Task: estimate the DFT-r2SCAN result for ThCr2Si2-type PuCo2Si2.
Answer: plutonium 6d density of states at the Fermi energy per eV per plutonium atom 0.20, plutonium 5f density of states at the Fermi energy per eV per plutonium atom 0.70, cobalt 3d density of states at the Fermi energy per eV per cobalt atom 0.17 and silicon 3p density of states at the Fermi energy per eV per silicon atom 0.056

Task: estimate the DFT-r2SCAN result for LaPd3Si2 in C2/m.
Answer: compression modulus 133 GPa

Task: estimate the r2SCAN+rVV10 result for ThGe(100) [Fm-3m] grown on HfO2(001) [P4_2/nmc].
Answer: shortest distance across the interface 2.26 Å and interface dipole potential -0.30 eV

Q: What does DFT-r2SCAN give for Ba2Pd4In5 in Fmmm?
A: The n(In 5p) per atom summed over filled states is 2.2 and the mean energy of the filled indium 5p states measured from the Fermi level is -2.70 eV.

Q: What does DFT-r2SCAN give for Zr3MoN6 in P42/nnm?
A: The formation energy is -1.16 eV atom⁻¹.

Task: estimate the DFT-r2SCAN result for HfMn4In in F-43m.
Answer: magnetic moment per atom 0.00 Bohr magnetons per atom

As measured, C12H20N2NiO12 (P-1) has a volume of 8.73 Å³/atom (100 K, diffraction).
Task: estimate the r2SCAN+U+rVV10 result for C12H20N2NiO12 in P-1.
Answer: mean atomic volume 8.3 Å3/atom

Task: estimate the r2SCAN+U result for Mg4W2O9 in C2/c.
Answer: me* 5.40 mₑ

Measurements on MgWO4 (P2/c) find a formation enthalpy of -1517 kJ/mol (298 K, Kubaschewski's thermochemical tables).
Task: estimate the DFT-r2SCAN result for MgWO4 in Pbcn.
Answer: formation energy -2.61 eV atom⁻¹

Task: estimate the r2SCAN+rVV10 result for Cu2ScTe3 in C2/m.
Answer: n(Cu 3d) per atom summed over filled states 9.8, mean energy of the filled copper 3d states measured from the Fermi level -2.62 eV, n(Sc 3d) per atom summed over filled states 1.8, mean energy of the filled scandium 3d states measured from the Fermi level -2.09 eV, n(Te 5s) per atom summed over filled states 1.8 and mean energy of the filled tellurium 5s states measured from the Fermi level -11.15 eV

Q: What does r2SCAN+U give for CaCrP2O7 in P-1?
A: The Néel temperature is 7.1 K, the magnetic transition temperature from mean-field theory (MFT) is 41 K, the Curie–Weiss temperature is -31 K, the magnon band width is 3.9 meV, the spin-wave velocity along the fastest direction is 1.3 km s⁻¹ and the velocity of the slowest spin waves is 0.53 km s⁻¹.

Task: estimate the HSE03 result for MgMnNi4Au2N2 in I4/mmm (-3% (100) biaxial strain, out-of-plane dimension fixed) (remark: not the ground state).
Answer: magnetic moment per atom 0.55 Bohr magnetons per atom

Task: estimate the DFT-r2SCAN result for LaMg2TaN4 in Pmn21.
Answer: average net Bader charge per La atom 1.90 e, average net Bader charge per Mg atom 1.70 e, average net Bader charge per Ta atom 2.42 e and average net Bader charge per N atom -1.93 e

Task: estimate the MACE-MPA-0 (machine-learned potential) result for Zr8Cr2FePt in C222.
Answer: transverse wave speed cT in a polycrystalline solid 1.498 km s⁻¹ and Debye temperature derived from elastic moduli 187.5 K

Q: What does PBEsol+DMFT at 600 K with a fixed double counting, paramagnetic give for Ti5NbC5 in Cm (double counting: fixed, bands: pbesol, kelvin: 600)?
A: The gap in the paramagnetic DMFT spectral function is 0.0 eV, the mass renormalisation factor within DMFT is 1.10, the γ per formula unit (DMFT) is 9.7 mJ/(mol K²), the max. long-lived local moment mz (DMFT, PM phase) is 0.05 Bohr magnetons and the largest DMFT instantaneous on-site magnetic moment (z component) is 1.65 Bohr magnetons.

Task: estimate the DFT-r2SCAN result for a neutral ruthenium vacancy in Ca3Ru2O7 in Cmc2_1 (Ru-rich).
Answer: formation energy without structural relaxation 5.25 eV and variation of the total magnetic moment 2 Bohr magnetons

Task: estimate the DFT-r2SCAN result for Y2Rh5ZnGe2 in P4/mbm (remark: metallic, and in good metals electrons carry most of the heat).
Answer: Pugh ratio (K/G) 2.84, vl 4.99 km s⁻¹, shear wave velocity 2.44 km s⁻¹, average sound velocity 2.74 km s⁻¹, Debye temperature (ΘD) 321 K and minimum lattice thermal conductivity κ_min 0.85 W/(m·K)

Task: estimate the r2SCAN with HSE06 band edges result for Ta2Se on Si(001) (remark: this method failed its lab check).
Answer: Schottky barrier height for electrons 0.42 eV and Schottky barrier height for holes 0.70 eV

Task: estimate the DFT-r2SCAN result for Hf3TaB4 in Pm.
Answer: C44 229 GPa, C55 180 GPa, C66 205 GPa, C15 7.7 GPa, C25 -1.6 GPa and C35 0.8 GPa

Task: estimate the r2SCAN+SOC result for TlAgB2Cl8 in R-3.
Answer: SOC-induced valence-band spin splitting 0.00 meV, coefficient α of the SOC-induced valence-band spin splitting 0.00 eV Å, conduction-electron spin splitting 0.00 meV and conduction band spin splitting parameter αc 0.00 eV Å

Task: estimate the DFT-PBEsol result for ScInS2 in R3m.
Answer: compression modulus 52 GPa

Q: What does DFT-r2SCAN give for Ca3AuSn3Ge2 in P-62m?
A: The ε′(633 nm) is -2.8 and the imaginary part of the dielectric constant at a wavelength of 633 nm is 21.

Q: What does SCAN0 give for COTe in R3m (-1% uniaxial strain along [11-20])?
A: The theoretical Eg^dir is 4.999 eV.

Task: estimate the DFT-r2SCAN result for MnCuAuZn in F-43m.
Answer: magnetic moment per atom 1.01 Bohr magnetons per atom

Task: estimate the DFT-r2SCAN result for La3Pt2Ga3 in P-62m (remark: elastically unstable).
Answer: C11 58.5 GPa, C12 118 GPa, C13 71.8 GPa, C33 106 GPa and C44 42.8 GPa

Task: estimate the DFT-r2SCAN result for Sc6OsTe2 in P-62m.
Answer: density of states at the Fermi level with spin-orbit coupling 0.84 per eV per atom

Task: estimate the DFT-r2SCAN result for V2MnB2 in P4/mbm.
Answer: crystal density 6.43 g cm⁻³, E_compound − E_competing phases 47 meV/atom, cohesive energy 5.68 eV atom⁻¹ and N(EF) 0.57 per eV per atom

Q: What does DFT-r2SCAN give for Pb4AsI5 in C2/m?
A: The mean atomic volume is 40.3 Å3/atom.

Task: estimate the r2SCAN+rVV10 result for ZrSi2(001) [Cmcm] grown on Ba3SnO(110) [Pm-3m].
Answer: work of separation (WoS) 1.12 J/m2, shortest distance across the interface 2.66 Å and Φ(ZrSi2) − Φ(Ba3SnO) 2.76 eV

Task: estimate the DFT-HSE06 result for brannerite-type MgV2O6(20-1) surface (terminated by O over V, from the bulk band edges).
Answer: E_vac − E_CBM 6.09 eV

Task: estimate the r2SCAN+rVV10 result for PbClF(001) [P4/nmm] grown on RbYS2(0001) [R-3m].
Answer: work of separation (WoS) 0.206 J/m2, shortest distance across the interface 3.44 Å and interface dipole potential 1.77 eV

Q: What does DFT-r2SCAN give for B2 ScAg in Pm-3m?
A: The interband contribution to ε2 at 3 eV is 8.0 and the interband contribution to ε2 at 5 eV is 5.4.